DFT results

We ran r2SCAN+rVV10 on Sr2Ca3Bi4 (No. 14) and found that its average volume per atom is 33.6 Å³ per atom.

We ran r²SCAN on příbramite (copper antimony diselenide) and found that its average volume per atom is 24.1 Å³ per atom.

We ran r2SCAN+U on Fe2P2O7 (ferrous pyrophosphate) (No. 2) and found that its average volume per atom is 11.2 Å³ per atom. In the lab, it shows a volume of 11.12 Å³/atom (diffraction).

When BaSrMg2SiGe (Imm2) is calculated with r²SCAN, the average volume per atom is 27.4 Å³ per atom.

We ran r2SCAN+rVV10 on CoTiW2S6 (No. 63) and found that its average volume per atom is 16.3 Å³ per atom.

When SnTaS2 (P63/mmc) is calculated with GGA-PBEsol, the average volume per atom is 20.4 Å³ per atom. As measured, it has a volume of 20.49 Å³/atom (diffraction).

We ran HSE on Zr2Fe2Cu (No. 15) and found that its average volume per atom is 15.4 Å³ per atom.

We ran r²SCAN on Hf2ZnNi3Al2 (No. 115) and found that its average volume per atom is 14.2 Å³ per atom.